Q: What does r²SCAN+rVV10 give for orthorhombic Hg·NH3 (No. 39)?
A: The mean atoms-in-molecules (AIM) charge on Hg is 0.01 e, the mean atoms-in-molecules (AIM) charge on N is -1.18 e and the mean atoms-in-molecules (AIM) charge on H is 0.39 e.

Task: estimate the r²SCAN+rVV10 result for monoclinic InAlSe2 (No. 8).
Answer: ΔE_hull 66 meV/atom, atomization energy per atom 3.72 eV/atom and calculated density 4.70 g/cm³

Task: estimate the HISS+SOC result for rhombohedral Hg4Se3Te (No. 160).
Answer: calculated band gap Eg 0.00 eV

Experiment gives CaC2 (I4/mmm) a formation enthalpy of -62.7 kJ/mol (298 K).
Task: estimate the MS2 result for CaC2 (I4/mmm).
Answer: formation energy from the elements -0.04 eV/atom

Task: estimate the HSE06 with spin–orbit coupling result for Al0.375Ga0.625N/Al0.625Ga0.375N on AlN(10−10) (remark: this method failed a lab check: barrier for holes).
Answer: valence band offset (Al0.375Ga0.625N relative to Al0.625Ga0.375N) 0.220 eV

Q: What does r²SCAN+rVV10 give for rhombohedral GeP2Se6 (No. 146)?
A: The calculated smallest direct band-gap energy Eg,dir is 0.72 eV.

Task: estimate the HSE06 result for rhombohedral Ba3TiMoO8 (No. 160).
Answer: optical permittivity ε_opt 3.50, index of refraction 1.87, birefringence magnitude 0.025, reflectivity below the band gap 0.092 and high-frequency polarizability α∞ 23.7 Å³ per formula unit

Task: estimate the HSE06 result for C10H8Br2Cl2CuN2 (P21/c).
Answer: maximum absolute site-projected moment within Cu spheres 0.65 μB

Q: What does r²SCAN+rVV10 give for AlB2-type YSi2(11-20) deposited on cubic HfO2(111)?
A: The shortest film–substrate distance is 2.12 Å and the potential step due to the interface dipole is 0.12 eV.

Task: estimate the r²SCAN result for SrIrPt (Imma) (remark: metallic, and in good metals electrons carry most of the heat).
Answer: K/μ 2.20, longitudinal elastic wave velocity (vl) 4.18 km/s, shear wave velocity 2.22 km/s, mean sound speed 2.48 km/s, Debye characteristic temperature 275 K and theoretical minimum κL 0.66 W/m·K

Q: What does r²SCAN give for hexagonal Sc2Hf3B2C4 (No. 194)?
A: The shear modulus is 167 GPa and the modulus of elasticity is 394 GPa.

Experiment gives PbSe (Fm-3m) a shear modulus of 25.4 GPa, a Young's modulus of 64.8 GPa, a C11 of 123.7 GPa (rock salt, 298 K), a C12 of 19.3 GPa (rock salt, 298 K), a C44 of 15.9 GPa (300 K) and a Poisson's ratio of 0.28.
Q: What does r²SCAN give for rock-salt lead monoselenide (No. 225)?
A: The G_Hill is 29.53 GPa, the polycrystalline Young's modulus (Hill) is 74.39 GPa, the stiffness matrix element C11 is 128.1 GPa, the stiffness matrix element C12 is 13.29 GPa, the stiffness matrix element C44 is 18.29 GPa and the Poisson's ratio νH in the Hill approximation is 0.260.

Task: estimate the r²SCAN result for Rb2K2ZnCdPbSn (Cm) (2 + 2 superlattice).
Answer: formation energy from the elements -0.25 eV/atom

Task: estimate the r²SCAN result for MnTi2S4 (C2/m).
Answer: net magnetic moment μ 0.43 μB per atom

Task: estimate the r²SCAN result for rhombohedral Ca2Y2TeSe3 (No. 166).
Answer: net magnetic moment μ 0.00 μB per atom

Q: What does r²SCAN give for monoclinic KNa4BiO5 (No. 12)?
A: The occupation n_2p per O atom is 5.2 and the occupied O 2p band center relative to the valence band maximum is -1.12 eV.

Q: What does r²SCAN+U give for Fr3WF7 (P4/mbm)?
A: The W–F nearest-neighbor distance is 1.96 Å and the Fr–F nearest-neighbor distance is 3.04 Å.

Task: estimate the r²SCAN result for the (110) surface plane of cubic AuGa2 (No. 225).
Answer: E_surf 0.82 J/m^2

Task: estimate the r²SCAN result for cubic MgAl2 (No. 227).
Answer: DOS at EF 0.33 per eV per atom

Q: What does r²SCAN give for tetragonal Nb5PdAu4 (No. 123)?
A: The DOS at EF with SOC is 0.74 per eV per atom.

Q: What does r²SCAN+rVV10 give for monoclinic C9H6N2O3 (No. 14)?
A: The formation energy from the elements is -0.03 eV/atom.

Task: estimate the r²SCAN+rVV10 result for P6/mmm CoSn(10-10) on Fm-3m TaN(100).
Answer: interface separation energy 2.19 J/m^2, shortest film–substrate distance 1.87 Å and work function of CoSn minus that of TaN 1.23 eV

Task: estimate the r²SCAN result for Na4Tl3CoO8 (R-3m).
Answer: ΔE_hull 75 meV/atom, atomization energy per atom 3.61 eV/atom, calculated density 7.44 g/cm³ and E_form (SOC) -1.214 eV/atom

Task: estimate the r²SCAN result for NaCdIn2 (Cmcm).
Answer: avg. Bader vol. (Na) 10.4 Å³, avg. Bader vol. (Cd) 28.1 Å³ and avg. Bader vol. (In) 32.0 Å³